Compound & Space group & Functional & Remark & Result & lab value \\
\hline
tetragonal YRh$_{3}$P & I4mm & PET-OMAD-S (machine-learned potential) & - & elastic stiffness c44 56.95 GPa; Poisson's ratio from the Hill-averaged bulk and shear moduli 0.346; longitudinal sound speed in the polycrystalline material 5.352 km s⁻¹; transverse elastic wave velocity in the polycrystal 2.595 km s⁻¹; Debye temperature derived from elastic moduli 344.8 K & - \\
tetragonal CoAg & P4/nmm & MACE-MPA-0 (machine-learned potential) & - & elastic stiffness c44 50.93 GPa; Poisson's ratio from the Hill-averaged bulk and shear moduli 0.337; longitudinal sound speed in the polycrystalline material 4.145 km s⁻¹; transverse elastic wave velocity in the polycrystal 2.055 km s⁻¹; Debye temperature derived from elastic moduli 280.4 K & - \\
cubic BaSrAuSb & F$\bar{4}$3m & hybrid DFT (HSE06) & - & elastic stiffness c44 15.51 GPa; Poisson's ratio from the Hill-averaged bulk and shear moduli 0.260; longitudinal sound speed in the polycrystalline material 3.017 km s⁻¹; transverse elastic wave velocity in the polycrystal 1.719 km s⁻¹; Debye temperature derived from elastic moduli 177.0 K & - \\
tetragonal Co$_{2}$NiIn & P4/mmm & MACE-MPA-0 (machine-learned potential) & doubtful: it relaxed to a cell whose proportions differ from the given one's by over 8% & elastic stiffness c44 98.70 GPa; Poisson's ratio from the Hill-averaged bulk and shear moduli 0.325 & - \\
trigonal GaB$_{2}$P$_{3}$ & P3m1 & DFT-PBEsol & - & elastic stiffness c44 77.66 GPa; Poisson's ratio from the Hill-averaged bulk and shear moduli 0.220; hardness (Vickers, empirical estimate) 12.79 GPa; longitudinal sound speed in the polycrystalline material 8.090 km s⁻¹; transverse elastic wave velocity in the polycrystal 4.844 km s⁻¹; Debye temperature derived from elastic moduli 660.0 K & - \\
tetragonal HfPdCuGe$_{2}$ & I$\bar{4}$m2 & PET-OMat-S (machine-learned potential) & - & elastic stiffness c44 37.40 GPa; Poisson's ratio from the Hill-averaged bulk and shear moduli 0.417 & - \\
scheelite CaWO$_{4}$ & - & PET-OMat-S (machine-learned potential) & - & elastic stiffness c44 22.29 GPa; Poisson's ratio from the Hill-averaged bulk and shear moduli 0.398; longitudinal sound speed in the polycrystalline material 4.018 km s⁻¹; transverse elastic wave velocity in the polycrystal 1.656 km s⁻¹; Debye temperature derived from elastic moduli 233.9 K & C44 = 35.6 GPa (4.2 K, ultrasound velocities), Poisson's ratio = 0.29, longitudinal speed of sound = 4.697 km/s (tetragonal, 293 K, Hill average of single-crystal elastic constants), transverse speed of sound = 2.466 km/s (tetragonal, 293 K, Hill average of single-crystal elastic constants), Debye temperature = 348.1 K (tetragonal, 295 K, from elastic constants, Hill average of measured adiabatic single-crystal elastic constants) \\
tetragonal Ta$_{2}$W$_{2}$Cu & I4/mmm & PET-OMat-S (machine-learned potential) & - & elastic stiffness c44 87.38 GPa; Poisson's ratio from the Hill-averaged bulk and shear moduli 0.355; longitudinal sound speed in the polycrystalline material 4.428 km s⁻¹; transverse elastic wave velocity in the polycrystal 2.097 km s⁻¹; Debye temperature derived from elastic moduli 277.6 K & - \\
CuAu-ordered AgInSe$_{2}$ & - & DFT-PBEsol & - & elastic stiffness c44 20.22 GPa; Poisson's ratio from the Hill-averaged bulk and shear moduli 0.379; longitudinal sound speed in the polycrystalline material 3.561 km s⁻¹; transverse elastic wave velocity in the polycrystal 1.571 km s⁻¹; Debye temperature derived from elastic moduli 175.4 K & AgInSe2 (chalcopyrite, I-42d): Debye temperature = 138 K (single crystal); AgInSe2 (tetragonal chalcopyrite, I-42d): longitudinal speed of sound = 3.296 km/s (ceramic, ultrasonic resonance interference), transverse speed of sound = 1.515 km/s (ceramic, ultrasonic resonance interference) \\
tetragonal YTi$_{2}$Fe$_{3}$ & P4/mmm & PET-OMat-S (machine-learned potential) & - & elastic stiffness c44 41.03 GPa; Poisson's ratio from the Hill-averaged bulk and shear moduli 0.321; longitudinal sound speed in the polycrystalline material 5.600 km s⁻¹; transverse elastic wave velocity in the polycrystal 2.877 km s⁻¹; Debye temperature derived from elastic moduli 393.1 K & - \\
ZrIrBi & F-43m & DFT (LDA) & - & elastic stiffness c44 63.65 GPa; Poisson's ratio from the Hill-averaged bulk and shear moduli 0.320; longitudinal sound speed in the polycrystalline material 4.357 km s⁻¹; transverse elastic wave velocity in the polycrystal 2.240 km s⁻¹; Debye temperature derived from elastic moduli 269.4 K & - \\
hexagonal CaPt$_{3}$Cu$_{2}$ & P6/mmm & PET-OMat-S (machine-learned potential) & - & elastic stiffness c44 53.41 GPa; Poisson's ratio from the Hill-averaged bulk and shear moduli 0.300; longitudinal sound speed in the polycrystalline material 4.242 km s⁻¹; transverse elastic wave velocity in the polycrystal 2.268 km s⁻¹; Debye temperature derived from elastic moduli 291.7 K & - \\
Sc3Cu2Zn & P4/mmm & MACE-MPA-0 (machine-learned potential) & - & elastic stiffness c44 51.79 GPa; Poisson's ratio from the Hill-averaged bulk and shear moduli 0.250; longitudinal sound speed in the polycrystalline material 5.035 km s⁻¹; transverse elastic wave velocity in the polycrystal 2.905 km s⁻¹; Debye temperature derived from elastic moduli 368.1 K & - \\
tetragonal SrMgSb & I4/mmm & DFT-PBEsol & - & elastic stiffness c44 22.95 GPa; Poisson's ratio from the Hill-averaged bulk and shear moduli 0.222; longitudinal sound speed in the polycrystalline material 4.184 km s⁻¹; transverse elastic wave velocity in the polycrystal 2.502 km s⁻¹; Debye temperature derived from elastic moduli 269.0 K & - \\
trigonal AuPbBi & P3m1 & PET-OMat-S (machine-learned potential) & - & elastic stiffness c44 2.47 GPa; Poisson's ratio from the Hill-averaged bulk and shear moduli 0.419; longitudinal sound speed in the polycrystalline material 1.759 km s⁻¹; transverse elastic wave velocity in the polycrystal 0.658 km s⁻¹; Debye temperature derived from elastic moduli 71.11 K & - \\
tetragonal Pd$_{2}$Ag$_{2}$Al & I4/mmm & EAM (force field) & doubtful: it relaxed to a cell whose proportions differ from the given one's by over 8% & elastic stiffness c44 52.97 GPa; Poisson's ratio from the Hill-averaged bulk and shear moduli 0.358; longitudinal sound speed in the polycrystalline material 4.335 km s⁻¹; transverse elastic wave velocity in the polycrystal 2.040 km s⁻¹; Debye temperature derived from elastic moduli 271.7 K & - \\
rhombohedral MgZnSe$_{2}$ & R3m & SevenNet-0 (machine-learned potential) & - & elastic stiffness c44 15.88 GPa; Poisson's ratio from the Hill-averaged bulk and shear moduli 0.333; longitudinal sound speed in the polycrystalline material 4.327 km s⁻¹; transverse elastic wave velocity in the polycrystal 2.163 km s⁻¹; Debye temperature derived from elastic moduli 246.2 K & - \\
trigonal AlPSnS & P3m1 & PET-OMAD-S+D3(BJ) (machine-learned potential) & - & elastic stiffness c44 24.33 GPa; Poisson's ratio from the Hill-averaged bulk and shear moduli 0.242 & - \\
tetragonal SnS$_{2}$ & I$\bar{4}$2d & MACE-MPA-0 (machine-learned potential) & - & elastic stiffness c44 13.93 GPa; Poisson's ratio from the Hill-averaged bulk and shear moduli 0.211; longitudinal sound speed in the polycrystalline material 2.467 km s⁻¹; transverse elastic wave velocity in the polycrystal 1.493 km s⁻¹; Debye temperature derived from elastic moduli 158.6 K & - \\
tetragonal NbTiPd$_{2}$Cu$_{2}$Al$_{2}$ & P$\bar{4}$m2 & PET-MAD-S 1.6 (machine-learned potential) & - & elastic stiffness c44 74.45 GPa; Poisson's ratio from the Hill-averaged bulk and shear moduli 0.373; longitudinal sound speed in the polycrystalline material 5.305 km s⁻¹; transverse elastic wave velocity in the polycrystal 2.385 km s⁻¹; Debye temperature derived from elastic moduli 328.4 K & - \\
tetragonal Ca$_{2}$HgP$_{2}$ & I4/mmm & BLYP & - & elastic stiffness c44 -5.86 GPa & - \\
rhombohedral Sc$_{2}$Se$_{3}$ & R$\bar{3}$c & PET-OMAD-S (machine-learned potential) & - & elastic stiffness c44 39.42 GPa; Poisson's ratio from the Hill-averaged bulk and shear moduli 0.303; longitudinal sound speed in the polycrystalline material 4.829 km s⁻¹; transverse elastic wave velocity in the polycrystal 2.567 km s⁻¹; Debye temperature derived from elastic moduli 297.9 K & - \\